Simulation summary

Within HSE06 hybrid DFT, Rb6OTe2 in P-3m1 is found to have a computed smallest direct gap of 2.435 eV.
Within HSE06+D3, Al2TeS4 in C2/m (on the lattice of In2TeS4) is found to have a computed smallest direct gap of 2.329 eV, a shear modulus (Hill average) of 8.30 GPa, a Young's modulus (Hill average) of 18.54 GPa and a Poisson's ratio (Hill average) of 0.116.
Ca2TeSe2 in I4/mmm (on the lattice of Ba2TeSe2) was studied in HSE06 hybrid DFT, where its computed smallest direct gap equals 1.597 eV and its median energy of the optical transitions equals 4.633 eV.
Within r2SCAN+D3(BJ), CBr2Se4 in Pna21 (+1.5% uniaxial strain along [010], other dimensions held) (remark: doubtful: it relaxed to a cell whose proportions differ from the given one's by over 8%) is found to have a computed smallest direct gap of 1.765 eV.
ZrHgS2 in R-3m was studied in HSE06 hybrid DFT, where its computed smallest direct gap equals 0.878 eV.
Within HSE06 hybrid DFT, Sr2HfPtO6 in Fm-3m (at 5 GPa) is found to have a computed smallest direct gap of 3.872 eV and a median energy of the optical transitions of 9.371 eV.
Within r2SCAN meta-GGA, PbZnTe2 in P-4m2 (on the lattice of HgZnTe2) is found to have a computed smallest direct gap of 0.922 eV.
Within r2SCAN meta-GGA, BaLa2HfO6 in R3 (on the lattice of SrLa2HfO6) is found to have a computed smallest direct gap of 4.842 eV.
Within DD-RSH-CAM, Zn2SnSiN4 in I-4 (+1% biaxial strain in the (001) plane) is found to have a computed smallest direct gap of 3.348 eV.
Within HSE06 hybrid DFT, W2SSeTe2 in P3m1 is found to have a computed smallest direct gap of 0.590 eV.
C5H8Te3 in C2/c (at 6 GPa) was studied in r2SCAN+D3(BJ), where its computed smallest direct gap equals 0.365 eV.
Within HSE12, B3 magnesium telluride (+2% uniaxial strain along [001], other dimensions held) is found to have a computed smallest direct gap of 3.402 eV. In the lab, unstrained MgTe (F-43m) shows a band gap of 3.5 eV (quoted in the Experimental column of Table 1).
Within HSE06 hybrid DFT, AgHg2GaTe4 in I-42m (-2.4% biaxial strain in the (001) plane) is found to have a computed smallest direct gap of 0.528 eV, an energy relative to the unstrained cell of 5.758 meV/atom and a mean in-plane stress, positive in tension of -1.166 GPa.
Within HISS, Mg2Cd2Hg2TeS5 in C2 (+3% uniaxial strain along [010]) is found to have a computed smallest direct gap of 1.955 eV, an energy relative to the unstrained cell of 2.134 meV/atom and a uniaxial stress, positive in tension of 0.926 GPa.
Within mTASK, BaTiO3 in Amm2 (+1.5% shear strain between [010] and [100]) is found to have a computed smallest direct gap of 3.881 eV. Measurements on unstrained BaTiO3 (P4mm) find a smallest direct gap of 3.05 eV (298 K, optical absorption).
Within TASK, chalcopyrite CdSiSb2 is found to have a computed smallest direct gap of 0.981 eV.
Within DD-r2SCANH, beta-CuCNS in P63mc (+1.12% shear strain between [0001] and [11-20]) is found to have a computed smallest direct gap of 4.205 eV. Measurements on CuCNS (rhombohedral beta-CuCNS, R3m) find a smallest direct gap of 3.84 eV (film, UV-vis absorption).
Within r2SCAN+D3(BJ)-ATM, C7H5NO5 in P-1 (-1.5% biaxial strain in the (001) plane) is found to have a computed smallest direct gap of 2.687 eV.
rhombohedral calcium uranate was studied in M06-SX, where its computed smallest direct gap equals 4.905 eV.
Te (tellurium) in R-3 (at 1 GPa) was studied in HSE06 hybrid DFT, where its computed smallest direct gap equals 1.245 eV. Experiment gives Te (hexagonal, P3121) at ambient pressure a band gap of 0.33 eV.
Mg2SeTe in R-3m was studied in r2SCAN meta-GGA, where its computed smallest direct gap equals 1.962 eV.
Within SCAN0, CO2 (carbon dioxide) in Pbcn is found to have a computed smallest direct gap of 9.399 eV.
K2GeSnBi2 in P3m1 was studied in TASK, where its computed smallest direct gap equals 0.483 eV.
Within r2SCAN meta-GGA, AlO (aluminium monoxide) in Imm2 (-3% biaxial strain in the (010) plane) is found to have a computed smallest direct gap of 2.474 eV.